DFT results

hexagonal trilithium phosphide (P6<sub>3</sub>/mmc)
functional: DFT-r2SCAN
theoretical density: 1.47 g/cm^3
energy above the convex hull of competing phases: -114 meV/atom
atomisation energy per atom: 2.83 eV per atom
expt.: density = 1.43 g/cm³ (hexagonal)

Ti<sub>8</sub>Al<sub>4</sub>CN<sub>3</sub> (P-3m1), under biaxial strain of -0.75% in the (10-10) plane
functional: DFT-PBE
c: 27.09 Å
theoretical density: 4.263 g/cm^3
mean nearest-neighbour (NN) spacing: 2.266 Å
minimum first-shell distance around N: 2.076 Å
maximum distance from N to its first-shell neighbors: 2.094 Å
strain perpendicular to the (10-10) plane: 0.374 %

LiAg2SbS3 (Cc)
functional: r²SCAN+rVV10
theoretical density: 4.75 g/cm^3
atomisation energy per atom: 3.30 eV per atom

barium cobaltate (C2/c)
functional: r²SCAN+U
magnetization M: 0.0 μB per atom

NaLaCu<sub>2</sub>Sb<sub>2</sub> (P-3m1)
functional: DFT-r2SCAN
heat of formation: -0.7 eV per atom

ScNiPH (P3m1)
functional: DFT-r2SCAN
mean atomic volume: 11 Å3/atom

GaAl2P2As (Cm)
functional: DFT-PBEsol
longitudinal wave velocity of the polycrystalline aggregate: 6.444 km s⁻¹
transverse acoustic velocity v<sub>T</sub> in polycrystalline form: 3.651 km s⁻¹
θ<sub>D</sub>^el: 437.1 K

C15 HfZn2 (Fd-3m), +1.6% biaxial strain in the (001) plane, other dimensions held
functional: DFT (LDA)
DOS within ~0.2 eV of E<sub>F</sub>: 1.119 states/eV per atom
strain energy: 8.496 meV/atom
mean in-plane stress (negative in compression): 5.315 GPa

indium(II) selenide (R3m), under biaxial strain of +1.5% in the (0001) plane
functional: CHGNet 0.3.0+D3(BJ) (machine-learned potential)
remark: without LO-TO splitting
highest-frequency Γ mode without LO–TO splitting: 170 cm⁻¹
expt.: unstrained InSe (gamma (layered), R3m): highest zone-centre phonon = 227 cm⁻¹ (Raman)

ScV2B4C (P63/mmc), no spin
functional: DFT-r2SCAN
modulus of rigidity: 221 GPa
Young's modulus of elasticity: 512 GPa

CsCl-type RhIn (Pm-3m)
functional: DFT-PBE
theoretical density: 10.66 g/cm^3
energy above the convex hull of competing phases: -120 meV/atom
atomisation energy per atom: 4.41 eV per atom
electronic DOS g(E<sub>F</sub>): 0.73 per eV per atom

CsTlF<sub>2</sub> (P4mm)
functional: r²SCAN+rVV10
heat of formation: -2.4 eV per atom

Mg<sub>3</sub>ZnO<sub>4</sub> (Pm-3m), under biaxial strain of -1% in the (001) plane
functional: PBEsol+D3(BJ)
electron band mass: 0.28 m_e

GaAlN<sub>2</sub> (Cm), (0 1 0)-oriented surface, slab thickness = 7.9 Å
functional: DFT-r2SCAN
surface electron affinity (EA): 3.4 eV

bismuth selenide iodide (Pnma)
functional: an optimally tuned hybrid (PBE-based)
tuned short-range Hartree–Fock exchange fraction: 34.0 %
spread of the WF selected for tuning: 2.96 Å²

copper (Fm-3m)
functional: rev-vdW-DF2
K<sub>0</sub>: 139 GPa
expt.: bulk modulus = 137 GPa